FeO10Se4 (space group Pnc2, #30) was studied in DFT-HSE06, where its theoretical least direct gap equals 0.54 eV.
Within DFT-HSE06, Cu2H3Rb (space group Cmcm, #63) is found to have a theoretical least direct gap of 2.85 eV and a theoretical band gap with spin-orbit coupling of 2.72 eV.
Within DFT-HSE06, Mg3ZnSe4 (space group P-43m) is found to have a theoretical least direct gap of 3.17 eV, a density of 3.69 g/cm³ and an energy above competing phases of 14 meV/atom.
scacchite (Cl2Mn) (space group R-3m, #166) was studied in DFT-HSE06, where its theoretical least direct gap equals 4.78 eV.
Ba2AgNi3F12 (space group C2/m) was studied in DFT-HSE06, where its theoretical least direct gap equals 1.94 eV.
zincblende AsIn was studied in HSE06+D3, where its theoretical least direct gap equals 0.60 eV, its theoretical band gap with spin-orbit coupling equals 0.47 eV, its density equals 5.76 g/cm³ and its energy above competing phases equals -219 meV/atom. Experimentally, it has a band gap of 0.41 eV (12 K, photoluminescence), a band gap of 0.36 eV (cubic, 300 K) and a density of 5.66 g/cm³ (300 K).
Within DFT-HSE06, Li2BeGeS4 (space group I-4) is found to have a theoretical least direct gap of 4.21 eV and a theoretical band gap with spin-orbit coupling of 3.88 eV.
Within r2SCAN+U, BFeMg2O5 (space group Pbam, #55) is found to have a theoretical least direct gap of 2.02 eV.
Within DFT-HSE06, AsCd2Sb (space group Pca21, #29) is found to have a theoretical least direct gap of 0.87 eV.
Within DFT-HSE06, AlCaLaO4 (space group I4mm, #107) is found to have a theoretical least direct gap of 4.93 eV and a theoretical band gap with spin-orbit coupling of 4.48 eV.
In3SeCl7 (space group P3m1) was studied in DFT-HSE06, where its theoretical least direct gap equals 3.75 eV and its theoretical band gap with spin-orbit coupling equals 3.68 eV.
Within DFT-HSE06, Rb2Na4Co2O5 (space group P42/mnm) is found to have a theoretical least direct gap of 3.22 eV.
Co2F8SrZn (space group P2/m, #10) was studied in DFT-HSE06, where its theoretical least direct gap equals 5.01 eV.
BiO12TbV2W2 (space group P21, #4) was studied in r2SCAN+U (remark: 4f levels left out), where its theoretical least direct gap equals 1.26 eV.
HfSn2F8 (space group C2/m) was studied in DFT-HSE06, where its theoretical least direct gap equals 5.39 eV.
Within DFT-HSE06, GeSi2Te6 (space group C2/c, #15) is found to have a theoretical least direct gap of 1.20 eV.
Within r2SCAN+U, berdesinskiite (O5TiV2) is found to have a theoretical least direct gap of 0.68 eV.
Within DFT-HSE06, InLaMnS3 (space group Pnma, #62) is found to have a theoretical least direct gap of 2.15 eV.
Within DFT-HSE06, Tl3TmY2S6 (space group C2/m) (remark: 4f levels left out) is found to have a theoretical least direct gap of 2.58 eV, a theoretical band gap with spin-orbit coupling of 1.87 eV and a theoretical least direct gap with spin-orbit coupling of 2.36 eV.
Within r2SCAN+U, CoNiO3 (space group R3, #146) is found to have a theoretical least direct gap of 0.58 eV.
Within DFT-r2SCAN, Sc2Ti2O7 (space group C2/m) is found to have a theoretical least direct gap of 4.34 eV.
Within DFT-HSE06, K2S2Zn (space group Ibam, #72) is found to have a theoretical least direct gap of 3.91 eV and a theoretical band gap with spin-orbit coupling of 3.90 eV. Measurements on it find an optical gap of 3.9 eV (powder, diffuse reflectance) and a band gap of 3.9 eV (powder, diffuse reflectance).
Within DFT-HSE06, RaPb(SO4)2 (space group Pmc21) is found to have a theoretical least direct gap of 6.17 eV, a theoretical band gap with spin-orbit coupling of 5.40 eV and a theoretical least direct gap with spin-orbit coupling of 5.40 eV.
Within DFT-r2SCAN, BrCGd2N3 (space group Cmmm, #65) is found to have a theoretical least direct gap of 2.08 eV.